Computed values

## (0 1 0)-oriented In4AlAs5 surface [Cm], 4.3 Å film
DFT-PBE results
surface formation energy: 0.4 J/m^2

## Al3CrO6 [R-3]
r²SCAN+U results
bulk elastic modulus: 250 GPa

## Cu3Au-type Pt3Zn
DFT-PBE results
N(E) within ~0.2 eV of EF: 0.904 states/eV per atom
avg. Fermi velocity vF: 4.282 10⁵ m/s

## RbCaF3 [Pm-3m]
r²SCAN+rVV10 results
total magnetic moment per atom: 0.0 μ_B/atom

## PbO, isolated sheet
HSE06@PBE results
computed energy band gap: 3.5 eV

## LiPd2Cu [P4/mmm]
DFT-PBEsol results
e-ph-limited resistivity at 300 K, minimised over current direction: 5.77 micro-ohm cm
ratio of the resistivity along the least conductive direction to that along the most conductive: 1.03
Ziman resistivity ρe-ph at T = 77 K: 1.09 micro-ohm cm
temperature coefficient of resistivity (TCR) due to electron-phonon scattering at 300 K: 0.36 % per K
Drude relaxation time at 300 K: 29.8 fs
PBEsol plasma energy: 5.32 eV

## AuCu3-type YIn3 [Pm-3m], -1.5% biaxial strain in the (001) plane
DFT-r2SCAN results
V/N: 24 A^3/atom
observed: unstrained YIn3 (Pm-3m): volume 24.33 Å³/atom (diffraction)

## MgCdPb [P4mm]
DFT-r2SCAN results
solar-weighted absorptance of a planar surface: 17 %
localised surface plasmon Q factor (−ε1/ε2) for 532 nm light: 1.64
spectral reflectance at 532 nm: 82 %
daylight transmittance at a film thickness of 10 nm: 15 %
532 nm reflectivity contrast between light polarizations: 1 points
middle principal plasma frequency normalised by the highest: 1

## InGaN2 [R3m]
DFT-r2SCAN results
computed energy band gap: 0.5 eV
observed: In0.5Ga0.5N (alloy, wurtzite, P63mc): band gap 1.75 eV (film, 295 K, optical absorption)

## SrMnTc2O6 [Pmc2_1]
r²SCAN+U results
D_calc: 6.21 g/cm³
energy relative to competing phases: 54 meV atom⁻¹

## Tl4TeO3 [P-1]
r²SCAN+rVV10 results
total magnetic moment per atom: 0.0 μ_B/atom

## Y2GeI2 [R-3m], isolated sheet, 3 layers
PBE+D3(BJ) results
cleavage energy Ecl: 0.3 J/m^2

## Heusler LiAg2Sn [Fm-3m]
DFT-r2SCAN results
total magnetic moment per atom: 0.0 μ_B/atom

## rhombohedral graphite (C) [R-3m], sheet, 3 layers
DFT (LDA) results
cleavage energy Ecl: 0.2 J/m^2

## LaS [P6_3/mmc]
DFT-PBEsol results
intrinsic resistivity at 300 K: 41 micro-ohm cm
observed: LaS (Fm-3m): resistivity 25 μΩ cm (295 K)

## Sr2Co3O8 [P-1]
r²SCAN+U results
remark: the magnetic order is undecided
max. atomic moment: 0.92 μB
saturation magnetization: 0.00 T
energy gain of the FM state over the most stable alternative spin configuration: -5 meV per magnetic atom